Simulation summary

wurtzite InAs | DFT (PBEsol) (remark: doubtful: two programs disagree under PBEsol) | orientation-averaged linear thermal expansion coefficient α$_{L}$(300 K): 4.808 ppm/K [experiment: InAs (F-43m): linear thermal expansion coefficient 4.7 10⁻⁶/K (300 K)]